Calculated properties

Calculations on CaCuAu3 [I4mm, tetragonal] with r2SCAN yield a Re εr at 633 nm wavelength of -6.9 and an optical dielectric constant (imaginary part, 633 nm) of 13.
Calculations on a (010) slab of Y3Pd3InAl2 [Amm2, orthorhombic] (top layer Pd, then Y) with r2SCAN yield an electron work function of 3.55 eV.
Calculations on LaAg2 [Imma] with r2SCAN yield a 44 component of the elastic stiffness tensor in Voigt notation of 14.3 GPa, a 55 component of the elastic stiffness tensor in Voigt notation of 16.6 GPa and a 66 component of the elastic stiffness tensor in Voigt notation of 14.0 GPa.
With r2SCAN, we obtain for BaAg2ZnGa [Imm2, orthorhombic] an average volume per atom of 23.4 Å³ per atom.
With HSE06, we obtain for H in an interstitial position (H_i) in Li3BN2 [P21/c, monoclinic] a (+/−) charge transition level above the VBM of 2.68 eV and a (+/−) charge transition level below the CBM of 2.02 eV.
With r2SCAN+U, we obtain for Cu2InIrO6 [C2/c, monoclinic] an average volume per atom of 11.8 Å³ per atom.
Calculations on the (101) surface of Sc5O7 [C2/m] with r2SCAN yield a surface energy σ of 1.28 J/m2.
With r2SCAN, we obtain for TiAs2 [Pnnm, orthorhombic] a 11 component of the elastic stiffness tensor in Voigt notation of 214 GPa, a 12 component of the elastic stiffness tensor in Voigt notation of 59.4 GPa, a 13 component of the elastic stiffness tensor in Voigt notation of 63.8 GPa, a 22 component of the elastic stiffness tensor in Voigt notation of 210 GPa, a 23 component of the elastic stiffness tensor in Voigt notation of 70.5 GPa and a 33 component of the elastic stiffness tensor in Voigt notation of 204 GPa.
Calculations on CaLa2O2 [I4/mmm] with r2SCAN+rVV10 yield a μ_Ca of 0.16 μB and a μ_La of 0.05 μB.
Calculations on Ac2InCrS6 [P21/c] with r2SCAN yield an average volume per atom of 23.1 Å³ per atom.
With HSE06, we obtain for Al vacancy in Ca3Al2As4 [C2/c] a (−/3−) charge transition level above the VBM of 0.76 eV and a (−/3−) charge transition level below the CBM of 0.97 eV.
With r2SCAN, we obtain for SrIr2Ga3 [Cmcm] a ΔHf of -0.64 eV per atom.
With HSE06, we obtain for NbFeCo4 [F-43m, cubic] a density of states within about 0.4 eV of the Fermi energy of 0.396 states/eV per atom, a spin polarization near EF of -8.66 % and a highest spin moment of any atom of 3.270 μB.
With r2SCAN, we obtain for YPd2Cu [I4/mmm, tetragonal] an Y-4d N(EF) per eV per Y atom of 0.46, a Pd-4d N(EF) per eV per Pd atom of 0.071 and a Cu-3d N(EF) per eV per Cu atom of 0.048.
Calculations on Pd3In [Pm-3m, cubic] (-1% strain applied along the [001] axis) with PBEsol yield an average volume per atom of 15.6 Å³ per atom.
Calculations on ordered CdSe0.5S0.5 [Cmmm, orthorhombic] with PBEsol (remark: doubtful) yield a mean clamped-ion dielectric constant of 6.597 and a polarization-averaged long-wavelength refractive index of 2.568. When CdSe0.5S0.5 (alloy, P63mc) is measured, the refractive index is 2.35 (film, transmission).
With HSE06, we obtain for L10 VPt (remark: doubtful: it includes the strain energy of another functional's geometry) a ΔHf of -0.67 eV per atom.
With r2SCAN, we obtain for TiTa2N3 [R-3m, rhombohedral] a ΔHf of -1.48 eV per atom.
With r2SCAN, we obtain for Ba2Rh2Sn [C2/c, monoclinic] (remark: metallic, and in good metals electrons carry most of the heat) a ratio of bulk to shear moduli (K/G) of 2.98, a speed of sound (longitudinal) of 3.34 km s⁻¹, a transverse acoustic velocity of 1.61 km s⁻¹, a vm of 1.81 km s⁻¹, a T_Debye of 180 K and a minimum lattice contribution to the thermal conductivity of 0.41 W/(m·K).
With r2SCAN, we obtain for Sr6PdPt2 [P-31m, trigonal] a Sr-4d N(EF) per eV per Sr atom of 0.45, a Pd-4d N(EF) per eV per Pd atom of 0.050 and a Pt-5d N(EF) per eV per Pt atom of 0.048.
With r2SCAN, we obtain for Ca7Sn6 [Pnma, orthorhombic] a density of electronic states at εF of 0.50 per eV per atom.
With r2SCAN, we obtain for Pd4Bi [Imma, orthorhombic] an interband imaginary permittivity ε″ at 0.5 eV of 81, an interband imaginary permittivity ε″ at 0.75 eV of 62, an interband imaginary permittivity ε″ at 1 eV of 53, an interband imaginary permittivity ε″ at 1.25 eV of 40, an interband imaginary permittivity ε″ at 1.5 eV of 33 and an interband imaginary permittivity ε″ at 2 eV of 23.
With r2SCAN+U shifted to the HSE06 gap, we obtain for Mn2FeNbO6 [R3] a static index of refraction (electronic only) of 2.29, a high-frequency dielectric constant ε∞ of 5.24, a n(589 nm) of 2.46, a birefringence Δn at long wavelengths of 0.132, an optical anisotropy Δn (589 nm) of 0.196 and a Vd of 6.4.
With r2SCAN+rVV10, we obtain for B₀.₄₁Si₀.₄Ti₀.₁₉O₁.₇₉ glass (remark: a learned potential made the glass; this method failed its lab check; its conductivities tend to be low) an Allen–Feldman thermal conductivity κAF at 300 K of 0.700 W/(m·K) and a 300 K thermal diffusivity of 0.392 mm²/s.
With PBEsol+DMFT, we obtain for NaPbCoH6 [F-43m] a largest local d moment surviving at long times in the paramagnet of 0.017 μB and a largest unscreened (instantaneous) d-shell local moment of 1.218 μB.
Calculations on RuZn15 [P-6m2, hexagonal] with r2SCAN yield a ħω_p of 5.15 eV, a vF,rms of 7.04 ×10⁵ m/s and a resistivity–mean free path product (ρλ) of 14.4 ×10⁻¹⁶ Ω m².
With r2SCAN, we obtain for Cd2Os(CN)6 [P-31m, trigonal] a ratio of bulk to shear moduli (K/G) of 2.99, a speed of sound (longitudinal) of 4.80 km s⁻¹, a transverse acoustic velocity of 2.31 km s⁻¹, a vm of 2.59 km s⁻¹, a T_Debye of 310 K and a minimum lattice contribution to the thermal conductivity of 0.84 W/(m·K).
Calculations on TaV7 [I4/mmm, tetragonal] (under +4.5% shear between [001] and [100]) with OFR2 yield a density of states within about 0.2 eV of the Fermi energy of 1.750 states/eV per atom.
Calculations on a substitutional As impurity at the Si site (AsSi) (6-fold site) in Yb3Cu4Si4 [C2/m, monoclinic] (1/12 substitution) with PBEsol (remark: doubtful: two programs disagree under PBEsol) yield a density of states within about 0.4 eV of the Fermi energy of 3.387 states/eV per atom.
Calculations on anatase (TiO2) with PBEsol+U yield a calculated band-gap energy of 2.42 eV. Measurements on it find a band gap of 3.2 eV (anatase, bulk value).
With r2SCAN+rVV10, we obtain for amorphous Ge0.72Si0.15Bi0.13O1.935 (remark: a learned potential made the glass) a mass per unit volume of 4.043 g cm⁻³, an elastic modulus of 44.035 GPa, a mean cation coordination number of 4.095, a bond length averaged over all bonds of 1.789 Å and an E_form of -1.869 eV per atom.
Calculations on Sr2Ca3As4 [P21/c, monoclinic] with r2SCAN+rVV10 yield an average QTAIM charge of Sr of 1.38 e, an average QTAIM charge of Ca of 1.39 e and an average QTAIM charge of As of -1.73 e.